Simulation summary

Q: What does DFT-HSE06 give for Co2La2Ge2C (C2/m)?
A: The sizes of the largest moments within atomic spheres (Co) is 1.54 μB.

Task: estimate the DFT-HSE06 result for LiO8 (P2/m).
Answer: sizes of the largest moments within atomic spheres (O) 0.54 μB

Task: estimate the DFT-HSE06 result for VIn2MnCl6 (P-1).
Answer: sizes of the largest moments within atomic spheres (Mn) 4.49 μB and sizes of the largest moments within atomic spheres (V) 2.54 μB

Q: What does DFT-HSE06 give for CuAs2O6 (C2/m)?
A: The sizes of the largest moments within atomic spheres (Cu) is 0.81 μB.

Q: What does DFT-HSE06 give for Pd2O2F3 (C2/c)?
A: The sizes of the largest moments within atomic spheres (Pd) is 0.40 μB.

Task: estimate the DFT-HSE06 result for Yb2OS2 (P21/c).
Answer: sizes of the largest moments within atomic spheres (Yb) 0.98 μB

Q: What does DFT-HSE06 give for Be2Rb3F8 (R-3m)?
A: The sizes of the largest moments within atomic spheres (F) is 0.17 μB.

Q: What does DFT-HSE06 give for CrV3Sb2P6O24 (P1)?
A: The sizes of the largest moments within atomic spheres (Cr) is 2.38 μB and the sizes of the largest moments within atomic spheres (V) is 1.55 μB.

Task: estimate the DFT-HSE06 result for Cu3Al2Se6O18 (P21/c).
Answer: sizes of the largest moments within atomic spheres (Cu) 0.77 μB and sizes of the largest moments within atomic spheres (O) 0.11 μB

Task: estimate the DFT-HSE06 result for Sr3Fe2CmO8 (Amm2).
Answer: sizes of the largest moments within atomic spheres (Cm) 6.34 μB, sizes of the largest moments within atomic spheres (Fe) 3.86 μB and sizes of the largest moments within atomic spheres (O) 0.19 μB

Task: estimate the DFT-HSE06 result for ZrMnBa2O6 (Fm-3m).
Answer: sizes of the largest moments within atomic spheres (Mn) 2.66 μB

Task: estimate the DFT-HSE06 result for Ti2NiS4 (C2/m).
Answer: sizes of the largest moments within atomic spheres (Ni) 1.40 μB and sizes of the largest moments within atomic spheres (Ti) 0.64 μB

Q: What does DFT-HSE06 give for Nb7S12 (C2/m)?
A: The sizes of the largest moments within atomic spheres (Nb) is 0.82 μB.

Task: estimate the DFT-HSE06 result for SnMnTlBr6 (P312).
Answer: sizes of the largest moments within atomic spheres (Mn) 4.55 μB and sizes of the largest moments within atomic spheres (Sn) 0.24 μB

Q: What does DFT-HSE06 give for CeNa2RbCl6 (R3)?
A: The sizes of the largest moments within atomic spheres (Ce) is 0.98 μB.

Task: estimate the DFT-HSE06 result for ZrAgCl6 (C2/m).
Answer: sizes of the largest moments within atomic spheres (Ag) 0.41 μB and sizes of the largest moments within atomic spheres (Cl) 0.13 μB

Task: estimate the DFT-HSE06 result for Mn5HgBr12 (C2/m).
Answer: sizes of the largest moments within atomic spheres (Mn) 4.58 μB

Task: estimate the DFT-HSE06 result for MoGaSrO5 (C2/c).
Answer: sizes of the largest moments within atomic spheres (Mo) 0.54 μB

Task: estimate the DFT-HSE06 result for Fe4Ac3BaO12 (Amm2).
Answer: sizes of the largest moments within atomic spheres (Fe) 3.87 μB and sizes of the largest moments within atomic spheres (O) 0.12 μB

Q: What does DFT-HSE06 give for bismuth nickel oxide (BiNiO3) (R3)?
A: The sizes of the largest moments within atomic spheres (Ni) is 1.49 μB.
As measured, BiNiO3 (P-1) has an ordered moment of 1.76 μB (for Ni, 5 K, neutron powder diffraction).

Task: estimate the DFT-HSE06 result for Ti3Br7Cl (Cm).
Answer: sizes of the largest moments within atomic spheres (Ti) 1.45 μB

Q: What does DFT-HSE06 give for Re2Tl3NBr10 (I4/mmm)?
A: The sizes of the largest moments within atomic spheres (Re) is 0.82 μB and the sizes of the largest moments within atomic spheres (N) is 0.34 μB.

Q: What does DFT-HSE06 give for Fe3TlF9 (Amm2)?
A: The sizes of the largest moments within atomic spheres (Fe) is 4.06 μB and the sizes of the largest moments within atomic spheres (F) is 0.10 μB.

Q: What does DFT-HSE06 give for FePbBrCl4 (P-1)?
A: The sizes of the largest moments within atomic spheres (Fe) is 3.92 μB and the sizes of the largest moments within atomic spheres (Cl) is 0.16 μB.

Task: estimate the DFT-HSE06 result for VMnBiO5 (P-1).
Answer: sizes of the largest moments within atomic spheres (Mn) 4.18 μB

Q: What does DFT-HSE06 give for FeCdBiO4 (Cmcm)?
A: The sizes of the largest moments within atomic spheres (Fe) is 3.77 μB and the sizes of the largest moments within atomic spheres (O) is 0.17 μB.

Task: estimate the DFT-HSE06 result for RbNi4P3O12 (Pnnm).
Answer: sizes of the largest moments within atomic spheres (Ni) 1.73 μB

Q: What does DFT-HSE06 give for CoRh2TiO6 (R3)?
A: The sizes of the largest moments within atomic spheres (Co) is 2.56 μB.

Task: estimate the DFT-HSE06 result for Mn5Te4O12Cl2 (P21/c).
Answer: sizes of the largest moments within atomic spheres (Mn) 4.25 μB

Q: What does DFT-HSE06 give for WSrF6 (P-1)?
A: The sizes of the largest moments within atomic spheres (W) is 0.92 μB.

Q: What does DFT-HSE06 give for AgSe2Br6 (P-1)?
A: The sizes of the largest moments within atomic spheres (Ag) is 0.22 μB and the sizes of the largest moments within atomic spheres (Se) is 0.11 μB.

Q: What does DFT-HSE06 give for RhCaF6 (P312)?
A: The sizes of the largest moments within atomic spheres (Rh) is 0.63 μB.